Task: estimate the PET-MAD-S 1.6+D3(BJ) (machine-learned potential) result for a sheet of CdHgPCl [R3m] (3 layers).
Answer: energy of cleavage 0.30 J/m2

Q: What does HSEsol give for NaAs [P2_1/c]?
A: The calculated minimum direct energy gap is 1.23 eV, the density is 3.54 g/cm3 and the E_hull (compound itself excluded from the hull) is -49 meV per atom.

Task: estimate the r2SCAN+rVV10 result for CsRh3S4 [P6/mmm] (remark: the magnetic order is undecided).
Answer: maximum local magnetic moment 0.40 μB, μ0M 0.00 T, absolute spin polarisation at the Fermi level 0.0 % and min(E_non-FM) − EFM -1 meV per magnetic atom

Task: estimate the GGA-PBE result for the (11-20) surface of TaNbC2 [P-6m2] (7.3 Å film) (remark: doubtful: it includes the strain energy of another functional's geometry).
Answer: surface energy σ 2.41 J/m2

Task: estimate the G0W0 with spin-orbit coupling result for Ba2Bi2O5 [P2_1/c].
Answer: calculated energy band gap 3.22 eV

Q: What does GGA-PBEsol give for BPSe4 [I-4]?
A: The hole conductivity effective mass (directional harmonic mean) is 0.372 m_e, the shear modulus (VRH average) is 20.20 GPa, the E_Hill is 49.47 GPa, the c11 is 58.30 GPa and the c12 is -0.40 GPa.

Task: estimate the LDA result for zinc tin diphosphide [I-42d] (lattice parameters set to ZnSnAs2 values).
Answer: calculated minimum direct band gap 0.297 eV
Experiment gives unstrained ZnSnP2 (chalcopyrite, I-42d) a band gap of 1.6 eV.

Q: What does PET-OMAD-S (machine-learned potential) give for KScO2 [R-3m] (remark: without LO-TO splitting)?
A: The highest optical phonon frequency at Γ is 514 cm^-1.

Task: estimate the r²SCAN result for molybdic anhydride [P31c].
Answer: static k value 17.5
Experiment gives MoO3 (Pnma) a static permittivity of 20 (300 K, average over directions).

Q: What does r²SCAN give for potassium vanadium trifluoride [Pm-3m] (lattice parameters set to KMgF3 values)?
A: The calculated energy band gap is 1.62 eV.

Task: estimate the r²SCAN result for Li2Ni3MnO8 [R-3m].
Answer: maximum local magnetic moment 2.48 μB, μ0M 0.26 T, absolute spin polarisation at the Fermi level 64 % and min(E_non-FM) − EFM -18 meV per magnetic atom

Q: What does GGA-PBE give for B2 MgSc?
A: The D(E) averaged from about 0.2 eV below to about 0.2 eV above EF is 1.210 states/eV per atom.

Task: estimate the GGA-PBE result for BaCe3N [Pm-3m].
Answer: heat of formation -0.27 eV atom⁻¹

Task: estimate the WC result for SrZn2Sb2 [P-3m1] (remark: doubtful).
Answer: D(E) averaged from about 0.2 eV below to about 0.2 eV above EF 0.040 states/eV per atom

Q: What does PBE0@PBE give for the (10-10) surface of wurtzite CdS [P63mc] (3.6 Å film)?
A: The calculated minimum direct band gap is 3.645 eV.
Measurements on bulk CdS (hexagonal, P63mc) find a band gap of 2.53 eV.

Q: What does r²SCAN give for Ca2Au3Ga3Ge2 [P-4m2]?
A: The V/N is 20.3 Å³ per atom.